Calculated properties

Calculations on AgP$_8$I in P2$_1$/m with r²SCAN yield an electron effective mass of 0.27 electron masses.
With r²SCAN, we obtain for Cu3Au-type Pt$_3$In a volume of 16 Å³ per atom. In the lab, it shows a volume of 15.86 Å³/atom (diffraction).
Calculations on Fe$_2$ZrSi$_2$ in I4/mmm with r2SCAN+rVV10 yield a volume of 14 Å³ per atom.
Calculations on CoMnF$_6$ in R$\bar{3}$ with r2SCAN+U yield a density of 3.99 g/cm³ and an energy above competing phases of -38 meV/atom.
Calculations on Ti2CF2 in P-3m1 with r2SCAN+rVV10 yield a share of sunlight that a flat surface absorbs of 46 %, a plasmonic quality −ε1/ε2 at 633 nm of 0.00, a reflectance at 633 nm of 48 % and a contrast of the reflectance between polarisations at 633 nm of 5 points.
Calculations on Li$_2$GeO$_3$ in Cmc2$_1$ with the Bethe-Salpeter equation (on r2SCAN's bands) yield a total oscillator strength of the first bright exciton of 0.37 per nm³, a height of the lowest singlet exciton above the lowest triplet of 293.7 meV, a best-polarised oscillator strength of the first bright exciton of 1.1 per nm³, a binding energy of the lowest singlet exciton by the Bethe-Salpeter equation of 0.958 eV, a height of the first bright exciton above the lowest singlet of 0.000 meV and a separation of the lowest singlet from the first that isn't dark of 0.000 meV.
Calculations on PtSnSe in Pca2$_1$ with r²SCAN yield a density of 10.35 g/cm³, an energy above competing phases of -105 meV/atom and a cohesive energy of 4.46 eV/atom.
Calculations on alpha-TeO2 in P41212 with r2SCAN+rVV10 yield a lowest optical vibration at Γ of 58 cm⁻¹, a highest vibration at Γ, with the longitudinal shift of 800 cm⁻¹ and a least principal static permittivity of 20.78.
Calculations on Sn$_5$Sb$_4$Te$_3$ in P3m1 (non-spin-polarized) with r2SCAN+rVV10 yield a volume of 30 Å³ per atom.
With r²SCAN, we obtain for antifluorite K$_2$S a bulk modulus of 20 GPa.
With the study of a defect (r2SCAN, against HSE06's band edges), we obtain for interstitial H in GaAlS3 in Cc a defect's formation energy in mid-gap, under the growth that favours it of 1.30 eV.
Calculations on Hg$_3$Mo$_2$O$_8$ in C2/m with r2SCAN+D4 yield a volume of 17 Å³ per atom.